Computed values

* monoclinic B4NP2As in Cm: DFT (r2SCAN) volume 10.6 Å³ per atom
* cubic MnFePtGa in F-43m: DFT (PBEsol) volume 12.8 Å³ per atom
* K2AgAu in Pmma: r2SCAN+rVV10 volume 32.6 Å³ per atom
* thiospinel MgCr2S4: DFT (r2SCAN) volume 18.8 Å³ per atom
* Zr2Mn2GaGeC2 in P-6m2, 1 + 1 superlattice: PET-OMat-S (machine-learned potential) volume 13.9 Å³ per atom
* Ba2AgAu7 in P-4m2: DFT (r2SCAN) volume 24.3 Å³ per atom
* orthorhombic AgHgSI in Pmma: r2SCAN+rVV10 volume 28.7 Å³ per atom [measured: volume 29.06 Å³/atom (diffraction)]
* triclinic C36H30Br2MnO2P2 in P1: r2SCAN+rVV10 volume 11.1 Å³ per atom
* orthorhombic Na2CuZnF8 in Cmmm: DFT (r2SCAN) volume 12.4 Å³ per atom
* CoNi14Zn in Amm2: DFT (r2SCAN) volume 10.7 Å³ per atom
* ZrBr in R-3m: r2SCAN+rVV10 volume 25.1 Å³ per atom [measured: volume 24.86 Å³/atom (diffraction)]
* orthorhombic Al2B3As3Sb2 in Imm2, at 8 GPa: HISS volume 17.5 Å³ per atom
* orthorhombic LiZn(SO4)F in Pnma: DFT (r2SCAN) volume 10.8 Å³ per atom
* monoclinic PdIr2Si2 in C2/m: DFT (PBEsol) volume 14.3 Å³ per atom
* monoclinic RbLiSO4 in P2_1/c: DFT (r2SCAN) volume 15.0 Å³ per atom [measured: volume 15.01 Å³/atom (diffraction)]
* hexagonal TiPdGe in P-62m, under uniaxial strain of +2.4% in the [0001] direction: vdW-DF3-opt2 volume 15.6 Å³ per atom [measured: unstrained TiPdGe (P-62m): volume 15.52 Å³/atom (293 K, diffraction)]
* cubic ZnPo in F-43m: HSE06+D3 volume 30.4 Å³ per atom [measured: volume 31.39 Å³/atom (diffraction)]
* monoclinic C7H11N3O4 in P2_1: r2SCAN+rVV10 volume 9.0 Å³ per atom
* monoclinic Ti2Ir3Zn2 in C2/m: DFT (r2SCAN) volume 14.8 Å³ per atom
* Zn2Cd4SeTe5 in P3m1, +3% biaxial strain in the (0001) plane: Stillinger-Weber (force field) volume 32.1 Å³ per atom
* monoclinic Ag3Po2Cl2 in C2/m: r2SCAN+rVV10 volume 25.4 Å³ per atom
* Cd2Ge2Sb3P in C2: MACE-MPA-0 (machine-learned potential) volume 29.8 Å³ per atom
* Co6NiTa2V2 in P3m1: DFT (PBEsol) volume 12.1 Å³ per atom
* SrInRhO4 in P63mc: DFT (r2SCAN) volume 13.4 Å³ per atom
* SrCa(CO3)2 in Pmc21: DFT (r2SCAN) volume 12.3 Å³ per atom [measured: volume 12.24 Å³/atom (diffraction)]
* orthorhombic MgCu2TiTe4 in Amm2: DFT (PBEsol) volume 28.0 Å³ per atom
* monoclinic TlMg7RhSn15O40 in Pm: hybrid DFT (HSE06) volume 13.0 Å³ per atom
* trigonal CsAl(SeO4)2 in P-3: DFT (r2SCAN) volume 16.0 Å³ per atom
* Mg3La3Pt2Pd in P-62m: DFT (r2SCAN) volume 23.6 Å³ per atom
* orthorhombic CaGeBi in Cmcm: r2SCAN+rVV10 volume 26.9 Å³ per atom
* tetragonal HfPt5Ge in P4/mmm: DFT (r2SCAN) volume 16.3 Å³ per atom
* trigonal HfTiSnO6 in P312: SevenNet-l3i5 (machine-learned potential) volume 11.8 Å³ per atom